According to PBE, Fe4 Ge2 Mg1 [P4_2/mnm, No. 136] has a maximum local magnetic moment of 1.95 μB, a saturation magnetisation μ_0M_s of 0.00 T, a spin polarization ratio at the Fermi energy (absolute value) of 0.0 % and a lowest energy among non-FM spin configurations, referenced to FM of -18 meV per magnetic atom. At the r²SCAN+U+rVV10 level, Mn1 O3 Y1 [P2_1/c, No. 14] shows a maximum local magnetic moment of 3.22 μB, a saturation magnetisation μ_0M_s of 0.00 T and a lowest energy among non-FM spin configurations, referenced to FM of -49.1 meV per magnetic atom. Experiment gives Mn1 O3 Y1 (P63cm) an ordered moment of 3.3 μB (for Mn, 10 K, neutron powder diffraction). Experiment gives Mn1 O3 Y1 (hexagonal, P63cm) a saturation moment per atom of 0.04 μB (in a saturating field, average per Mn over oxygen-deficient strained film on Al2O3 with coexisting ferromagnetic and antiferromagnetic regions, SQUID magnetometry). At the r²SCAN level, Al1 Ni2 Pu1 [R-3m, No. 166] shows a maximum local magnetic moment of 4.30 μB, a saturation magnetisation μ_0M_s of 0.00 T, a spin polarization ratio at the Fermi energy (absolute value) of 0.0 % and a lowest energy among non-FM spin configurations, referenced to FM of -56.7 meV per magnetic atom. According to r²SCAN+U, K1 Na1 Ni2 O4 [P-1, No. 2] has a maximum local magnetic moment of 1.01 μB, a saturation magnetisation μ_0M_s of 0.00 T and a lowest energy among non-FM spin configurations, referenced to FM of -4 meV per magnetic atom. At the r²SCAN level, LiMn6Zn2Ge4 [Amm2] shows a maximum local magnetic moment of 3.29 μB, a saturation magnetisation μ_0M_s of 0.00 T, a spin polarization ratio at the Fermi energy (absolute value) of 0.0 % and a lowest energy among non-FM spin configurations, referenced to FM of -91.6 meV per magnetic atom. According to r²SCAN+U, Ba1 Cr1 F6 [C2/m, No. 12] has a maximum local magnetic moment of 1.62 μB, a saturation magnetisation μ_0M_s of 0.21 T and a lowest energy among non-FM spin configurations, referenced to FM of 1 meV per magnetic atom. According to r²SCAN+rVV10, Nb1 O4 V1 [P-42_1m, No. 113] has a maximum local magnetic moment of 1.45 μB, a saturation magnetisation μ_0M_s of 0.00 T and a lowest energy among non-FM spin configurations, referenced to FM of -3 meV per magnetic atom. According to r²SCAN, MnPdZnAl [F-43m] has a maximum local magnetic moment of 3.86 μB, a saturation magnetisation μ_0M_s of 0.79 T, a spin polarization ratio at the Fermi energy (absolute value) of 15 % and a lowest energy among non-FM spin configurations, referenced to FM of 60.6 meV per magnetic atom. At the r²SCAN level, H2 K1 O4 Os1 [C222_1, No. 20] shows a maximum local magnetic moment of 1.04 μB, a saturation magnetisation μ_0M_s of 0.00 T and a lowest energy among non-FM spin configurations, referenced to FM of -116 meV per magnetic atom. At the r²SCAN level, Re1 V3 [Fm-3m, No. 225] (remark: the magnetic order is undecided) shows a maximum local magnetic moment of 0.15 μB, a saturation magnetisation μ_0M_s of 0.04 T, a spin polarization ratio at the Fermi energy (absolute value) of 10 % and a lowest energy among non-FM spin configurations, referenced to FM of 0.0 meV per magnetic atom. At the r²SCAN+rVV10 level, MgV2Te3 [Cmc21] shows a maximum local magnetic moment of 2.59 μB, a saturation magnetisation μ_0M_s of 0.00 T and a lowest energy among non-FM spin configurations, referenced to FM of -66 meV per magnetic atom. According to r²SCAN, Fe2 Mg3 S8 Sn1 [R-3m, No. 166] has a maximum local magnetic moment of 3.57 μB, a saturation magnetisation μ_0M_s of 0.00 T and a lowest energy among non-FM spin configurations, referenced to FM of -85 meV per magnetic atom.